DFT results

monoclinic CuBS2 (space group P21) by DFT (PBEsol) -> theoretical band gap 0.84 eV; vs experiment: CuBS2 (I-42d): band gap 3.61 eV (powder, UV-Vis diffuse reflectance)
Li2YBiTe4 (space group P2/m) by HSE06 hybrid DFT -> theoretical band gap 1.77 eV
tetragonal AlNbO4 (space group I41md) by HSE06 hybrid DFT -> theoretical band gap 3.76 eV
C7H11NO8Sr (space group P-1) by HSE06 hybrid DFT -> theoretical band gap 4.85 eV
monoclinic Fr3CuAg2Bi2 (space group C2/m) by DSH -> theoretical band gap 1.43 eV
KNa3(SeO3)2 (space group P-3) by HSE06 hybrid DFT -> theoretical band gap 5.54 eV
monoclinic Tl3AlCr2Se6 (space group C2/m) by HSE06 hybrid DFT -> theoretical band gap 0.00 eV
La6GeSe3S2 (space group C2/m) by r2SCAN+rVV10 -> theoretical band gap 0.00 eV
cubic La3Al5S12 (space group Ia-3d) by HSE06 hybrid DFT -> theoretical band gap 2.95 eV
tetragonal RbFeCoP2 (space group I-4m2) by HSE06 hybrid DFT -> theoretical band gap 0.00 eV
triclinic Ag2HgGeSOTe2 (space group P1), +1% (001) biaxial strain by HSE06 hybrid DFT -> theoretical band gap 0.31 eV
monoclinic ordered Cd0.75Hg0.25Te (space group Pm) by HSE03 -> theoretical band gap 0.88 eV; vs experiment: Cd0.75Hg0.25Te (alloy, F-43m): optical gap 1.03 eV (film, electrodeposited, annealed at 300 C, optical absorption)